Compound, Space group, System, Theory, Remark, Result, measured
Ag3AuCd2O8, "P-1, #2", -, evGW0@r2SCAN, -, "calculated direct gap Eg,dir 2.244 eV", -
ZnTe (zinc telluride), "P-3m1, #164", -, evGW0@PBEsol, -, "calculated direct gap Eg,dir 1.840 eV", ZnTe (F-43m): band gap = 2.3 eV (bulk)
BaCu2TiS4, "I222, #23", at 1.5 GPa, GW (G0W0@HSE06), -, "calculated direct gap Eg,dir 1.808 eV", -
Rb4HfS4, I-42m, at 2 GPa, DFT-LDA, -, "calculated direct gap Eg,dir 2.762 eV", -
ZrGeO4 (zirconium germanate), "I4_1md, #109", -, r2SCAN+rVV10, -, "calculated direct gap Eg,dir 2.711 eV", -
SiGeS4, I-4, -2% biaxial strain in the (100) plane, HSE06 hybrid DFT, -, "calculated direct gap Eg,dir 3.897 eV; strain energy 4.501 meV atom⁻¹; mean in-plane normal stress in the tension-positive convention -1.474 GPa", -
In2Ga2S3Se, "R3m, #160", -, r2SCAN0, -, "calculated direct gap Eg,dir 2.571 eV", -
CuInSi2O6, "R3, #146", +0.5% biaxial strain in the (0001) plane, HSE06 hybrid DFT, -, "calculated direct gap Eg,dir 2.424 eV; strain energy 0.649 meV atom⁻¹; mean in-plane normal stress in the tension-positive convention 2.479 GPa", -
Al3PSb2, "I-4m2, #119", -1% biaxial strain in the (110) plane, AM05, -, "calculated direct gap Eg,dir 0.783 eV", -
CdHg4ZnS6, "Cm, #8", "(010) facet, 18.4 Å film", DFT-LDA, -, "calculated direct gap Eg,dir 0.461 eV", -
KLiBe2Sb2, "P-3m1, #164", -, mBEEF, -, "calculated direct gap Eg,dir 1.587 eV", -
C (carbon), "Fd-3m, #227", -, r2SCANh, -, "calculated direct gap Eg,dir 6.653 eV", smallest direct gap = 7.3 eV (ultraviolet reflectance with Kramers-Kronig analysis)
Ge5Si3, "P-4m2, #115", -, rSCAN, -, "calculated direct gap Eg,dir 0.710 eV", -
Be2HgZnSe4, "Cm, #8", +1.8% shear strain between [100] and [010], HISS, -, "calculated direct gap Eg,dir 2.450 eV", -
SrCoO6Br, "P312, #149", +0.5% uniaxial strain along [0001], DD-RSH-CAM, -, "calculated direct gap Eg,dir 4.921 eV", -
Ga5AlAs4Bi2, "P3m1, #156", -, CAM-B3LYP+SOC, doubtful: the cell isn't fully relaxed, "calculated direct gap Eg,dir 1.148 eV", -
In3AlO6, "P-6m2, #187", -0.8% uniaxial strain along [11-20], r2SCAN meta-GGA, -, "calculated direct gap Eg,dir 2.201 eV", -
Mg2SiO4 (magnesium orthosilicate), "P-3m1, #164", "-2.4% biaxial strain in the (0001) plane, other dimensions held", DFT (PBEsol), -, "calculated direct gap Eg,dir 4.955 eV", "unstrained Mg2SiO4 (forsterite, Pnma): band gap = 8.8 eV"
6H-silicon carbide, -, +3% biaxial strain in the (11-20) plane, HSE06 hybrid DFT, -, "calculated direct gap Eg,dir 3.928 eV", "unstrained SiC (3C, F-43m): smallest direct gap = 5.8 eV (X5v-X1c critical point transition, assigned with band calculation, reflectivity)"
CdZn6S7, "R3m, #160", -, BEEF-vdW, -, "calculated direct gap Eg,dir 1.748 eV", -
In2Al3P5, "R3m, #160", +1% biaxial strain in the (0001) plane, DFT (PBEsol), -, "calculated direct gap Eg,dir 1.505 eV", -
Na2PbOTe, P4/mmm, -, WC, doubtful: the gap is so narrow that the bands may be crossed or inverted, "calculated direct gap Eg,dir 0.031 eV", -
YGa3Al2N6, "C222, #21", -, WC, -, "calculated direct gap Eg,dir 2.459 eV", -
H8N2ClF, F-43m, at 2.5 GPa, r2SCAN meta-GGA, -, "calculated direct gap Eg,dir 6.546 eV", -
Bi2LaAlO6, "R3, #146", -, HSE06 hybrid DFT, -, "calculated direct gap Eg,dir 4.093 eV; median of the optical transition energies 7.962 eV", -
GeBiSbTe4, -, freestanding sheet, HSE06 hybrid DFT, -, "calculated direct gap Eg,dir 0.811 eV", -
C12F8N4O2, C2/m, -, rVV10, -, "calculated direct gap Eg,dir 1.179 eV", -
AgAlSe2 (silver aluminium selenide), "I-42d, #122", on the lattice of AgAlS2, HSE06 hybrid DFT, -, "calculated direct gap Eg,dir 2.849 eV", unstrained AgAlSe2 (I-42d): band gap = 2.55 eV
SeO2, C2/c, -, HSE06+D3(BJ), -, "calculated direct gap Eg,dir 4.729 eV", -
Tl2PbBr4, "C2/m, #12", -, WC, -, "calculated direct gap Eg,dir 2.100 eV", -
Bi3SbSeTe5, "Pm, #6", -0.5% biaxial strain in the (001) plane, HSE06+D3, -, "calculated direct gap Eg,dir 0.620 eV; strain energy 0.391 meV atom⁻¹; mean in-plane normal stress in the tension-positive convention -0.372 GPa", -
CaMgF4, "C2/c, #15", "(110) facet, 9.6 Å film", HISS, -, "calculated direct gap Eg,dir 8.895 eV", -